DFT results

According to DFT-PBEsol, PtNO₂F₆ [Cmmm, orthorhombic] (at 1.5 GPa) has a density of states within about 0.2 eV of the Fermi energy of 0.647 states/eV per atom, a spin polarization ratio near the Fermi energy of -72.30 % and a maximum atom-resolved spin moment of 0.450 μB.
At the r²SCAN+U level, MnCrAsO₆ [P4₂nm, tetragonal] shows a Mn-projected ⟨ω_ph⟩ of 343 cm⁻¹, a Cr-projected ⟨ω_ph⟩ of 333 cm⁻¹, an As-projected ⟨ω_ph⟩ of 300 cm⁻¹ and an O-projected ⟨ω_ph⟩ of 514 cm⁻¹.
At the r²SCAN+rVV10 level, K2InPuCl6 [P21/c] shows a convex hull distance ΔE_hull of 64 meV per atom, a cohesive energy E_c of 3.71 eV per atom, a D_calc of 3.49 g/cm^3 and a SOC-corrected formation energy of -2.093 eV per atom.
According to DFT-r2SCAN, Sc₂Rh₂Au [P4/mbm, tetragonal] has a C11 of 177 GPa, a C12 of 149 GPa, a C13 of 119 GPa, a C33 of 134 GPa, a C44 of 43.8 GPa and a C66 of 39.2 GPa.
At the DFT-r2SCAN level, alpha-Mg shows an electrical resistivity due to phonon scattering at room temperature in the direction of highest conductivity, calculated with r²SCAN of 3.72 uOhm cm, a r2SCAN electrical resistivity anisotropy ratio (max/min) of 1.19, a r2SCAN electron-phonon resistivity at 77 K in the Ziman approximation of 0.52 uOhm cm, a phonon-limited (1/ρ)(dρ/dT) at room temperature from r2SCAN of 0.376 % per K, a Drude relaxation time at room temperature (r2SCAN) of 21.6 fs and a plasma energy ħω_p (r2SCAN) of 7.38 eV.
At the r²SCAN+rVV10 level, RuRh₄Co₅ [P4/mmm, tetragonal] shows a density of states within about 0.2 eV of the Fermi energy of 0.660 states/eV per atom, a spin polarization ratio near the Fermi energy of -68.75 % and a maximum atom-resolved spin moment of 2.334 μB.
At the r²SCAN+rVV10 shifted to the HSE06 gap level, C₅H₉N₃ [P2₁2₁2₁, orthorhombic] shows an index of refraction along a at a wavelength of 589 nm of 1.73, a refractive index at 589 nm for light polarized along b of 1.68 and a refractive index n_c at 589 nm of 1.80.
According to DFT-r2SCAN, SrNb₂O₃(PO₄)₂ [R3̄m, rhombohedral] has an inverse volume compressibility of 88.0 GPa.
According to DFT (LDA), PoCl [C2/m, monoclinic] (under biaxial strain of +1.5% in the (001) plane) (remark: doubtful: it relaxed to a cell whose proportions differ from the given one's by over 8%) has a strain energy of 2.819 meV per atom and an average in-plane stress (tensile positive) of 0.992 GPa.
At the DFT-r2SCAN level, CrB-type NbB [Cmcm, orthorhombic] shows a magnetization M of 0.00 Bohr magnetons per atom.
According to DFT-r2SCAN, rutile CrO₂ has a mean atomic volume of 9.4 Å³/atom. In the lab, it shows a volume of 9.50 Å³/atom (diffraction).
At the HSE06, as a correction to r²SCAN+rVV10 level, a (100)-oriented RbMgAs surface [P4/nmm, tetragonal] (atoms: as cut) shows a surface HSE06 ionization potential of 4.08 eV and a depth of the HSE06 conduction band minimum below the vacuum level of 2.21 eV.
According to DFT-r2SCAN, NaY(CN2)2 [Pbcn] has a conduction-band effective mass of 1.70 mₑ.
At the r²SCAN+D4 level, ScIr3Te2 [P-3m1] shows a D_calc of 12.51 g/cm^3, an energy relative to competing phases of 575 meV per atom and an electronic density of states at the Fermi level N(E_F) of 0.53 per eV per atom.
At the DFT-HSE06 level, FeIrO₄ [P2/c, monoclinic] shows a theoretical band gap of 0.00 eV.
According to DFT-r2SCAN, rocksalt ZrP (spin-unpolarized) has a ΔH_f of -1.51 eV per atom.
At the DFT-HSE06 level, an In_Ag center in AgInW₂O₈ [P2/c, monoclinic] (remark: further charges may be stable) shows a (2+/0) level relative to the valence band maximum of 2.52 eV and a (2+/0) level's depth below the conduction band minimum of 1.00 eV.
At the r²SCAN+rVV10 level, SrS₂(001) grown on BeSe(110) shows a work of interfacial separation of 0.77 J m-2, a shortest nearest-neighbor distance across the interface of 2.09 Å and a potential step due to the interface dipole of 0.13 eV.
According to DFT-HSE06, In₂ZrSe₃ [P2₁/m, monoclinic] (under biaxial strain of +2.4% in the (010) plane) has a theoretical band gap of 0.56 eV.
According to r²SCAN+rVV10, rhombohedral GeTe(112̄0) grown on tetragonal HfO₂(001) has a work of interfacial separation of 0.334 J m-2, a shortest nearest-neighbor distance across the interface of 2.42 Å and a potential step due to the interface dipole of -0.0599 eV.
At the DFT-r2SCAN level, Sc₂Ru₅GeB₂ [P4/mbm, tetragonal] shows a ⟨ε_2^inter⟩ (800–2500 nm) of 35.
At the PET-OMAD-S (machine-learned potential) level, alpha-Ti [P6₃/mmc, hexagonal] (under biaxial strain of +0.5% in the (101̄0) plane) shows a mean atomic volume of 16.8 Å³/atom. Experimentally, unstrained Ti (P63/mmc) has a volume of 17.66 Å³/atom (diffraction).
According to Boltzmann transport at a constant relaxation time (r²SCAN's bands fitted to HSE06's, without spin-orbit coupling), Ca₂ReAgH₆ [Fm3̄m, cubic] (temperature: 600, bands: hse06, doping: 21) has a S (n-type, 10²¹ cm⁻³, 600 K, constant τ) of -82 uV/K, an electron transport effective mass at 600 K and a carrier density of 10²¹ cm⁻³ of 0.75 mₑ, a Fermi surface complexity factor at an electron concentration of 10²¹ cm⁻³ and 600 K of 2.6, a power factor S²σ at optimal electron doping at 600 K for a relaxation time of 10 fs of 28.4 μW/(cm K²), a maximum n-type power factor along the best axis at 600 K (τ = 10 fs) of 28.4 μW/(cm K²) and a ratio of the maximum n-type power factor along the best axis to the worst-axis power factor at the same carrier concentration and 600 K of 1.0.
At the DFT-r2SCAN level, RhPt₃ [Pm3̄m, cubic] shows a modulus of elasticity in shear of 84.5 GPa, an elastic modulus of 227 GPa, a Poisson's ratio (μ) of 0.34, a D_calc of 19.1 g/cm^3, an inverse volume compressibility of 238 GPa and a universal elastic anisotropy (A_U) of 0.43. As measured, RhPt3 (alloy, Fm-3m) has a Young's modulus of 201.3 GPa (compiled from Darling).